DFT results

r2SCAN with HSE06 band edges gives a Dy atom occupying an Al lattice site in alumina in Pbcn, No. 60 (growth conditions most conducive to defect formation) a formation energy for E_F in the middle of the band gap of 3.01 eV.

r2SCAN predicts that BaRu2Ge2 in Fddd, No. 70 has a T_c (μ* = 0.10) of 0.00 K and a T_c (μ* = 0.16) of 0.00 K.

r2SCAN predicts that WCoPt6 in C2/m has a DOS at the Fermi level of 0.62 per eV per atom.

r2SCAN+U gives Cu2FeAsO6 in P1 a copper phonon band centre of 205 cm⁻¹, an iron phonon band centre of 227 cm⁻¹, an arsenic phonon band centre of 287 cm⁻¹ and an oxygen phonon band centre of 447 cm⁻¹.

LDA predicts that infinite-layer CaCuO2 (+0.75% uniaxial strain parallel to [110]) has a cell volume per atom of 11 Å³ per atom.

r2SCAN gives Pd3Sb2S2 in I2_13, No. 199 an electric field gradient V_zz at Sb of 14.0 ×10²¹ V/m², a η_Q(Sb) of 0.00, a magnitude of e²qQ/h at the Sb site of 183 MHz, a highest nuclear quadrupole resonance frequency of antimony of 55.0 MHz, an electric field gradient V_zz at S of -0.13 ×10²¹ V/m² and a η_Q(S) of 0.00.

r2SCAN gives ordered CaCuSb0.5P0.5 in P-6m2, No. 187 an electric field gradient V_zz at Ca of -0.19 ×10²¹ V/m², a η_Q(Ca) of 0.00, a magnitude of e²qQ/h at the Ca site of 0.188 MHz, a highest nuclear quadrupole resonance frequency of calcium of 0.040 MHz, an electric field gradient V_zz at Sb of 4.44 ×10²¹ V/m² and a η_Q(Sb) of 0.00.

r2SCAN predicts that MnRhIr3 in Cm, No. 8 has an average Bader charge of Mn of 0.90 e, an average Bader charge of Rh of -0.05 e and an average Bader charge of Ir of -0.28 e.

r2SCAN gives lithium calcium silicate in I-42m, No. 121 (at a temperature of 600 K) a size of cubic forces relative to harmonic forces in per cent for classical thermal motion of 21, a percentage of the inverse lifetime of heat-carrying phonons due to four-phonon collisions of 20 and a coherences' conductivity κ_C as a percentage of total lattice thermal conductivity of 17.

r2SCAN+rVV10 gives lanthanum monoxide in Fddd, No. 70 (remark: metallic, and in good metals electrons carry most of the heat) a B/G ratio of 2.10, a longitudinal wave speed c_L of 4.34 km/s, a transverse elastic wave velocity v_t of 2.34 km/s, an average speed of sound of 2.62 km/s, a θ_D of 266 K and a lower limit of lattice thermal conductivity of 0.59 W/(m K). As measured, LaO (Fm-3m) has a Debye temperature of 305 K (polycrystal, calorimetric, normal-state heat capacity).

r2SCAN+rVV10 gives aluminum telluride in Cc, No. 9 an elastic constant C44 of 18.0 GPa, an elastic constant C55 of 16.0 GPa, an elastic constant C66 of 17.5 GPa, an elastic constant C15 of -0.4 GPa, an elastic constant C25 of -0.6 GPa and an elastic constant C35 of -2.0 GPa.

r2SCAN gives argyrodite-type Ag8TiS6 a B/G ratio of 6.01, a longitudinal wave speed c_L of 3.22 km/s, a transverse elastic wave velocity v_t of 1.19 km/s, an average speed of sound of 1.35 km/s, a θ_D of 148 K and a lower limit of lattice thermal conductivity of 0.42 W/(m K).

LDA predicts that CsYO2 in P6_3/mmc, No. 194 (under 10 GPa) has a calculated band gap E_g of 2.8 eV.

HSE06+BSE gives AlB4N5 in I-4, No. 82 a BSE refractive index at 589 nm of 2.137.

r2SCAN+U gives Ti2V4O9 in P-3c1, No. 165 (at a temperature of 600 K) a size of cubic forces relative to harmonic forces in per cent for classical thermal motion of 22, a percentage of the inverse lifetime of heat-carrying phonons due to four-phonon collisions of 6 and a coherences' conductivity κ_C as a percentage of total lattice thermal conductivity of 13.

r2SCAN+rVV10 with HSE06 band edges predicts that a N atom occupying a Se lattice site in ordered Cd0.5Zn0.5Se in Pmn2_1, No. 31 (2a (0, 0.44, 0.13)) has a (0/-) CTL above the VBM of 0.07 eV and a (0/-) CTL below the CBM of 1.78 eV.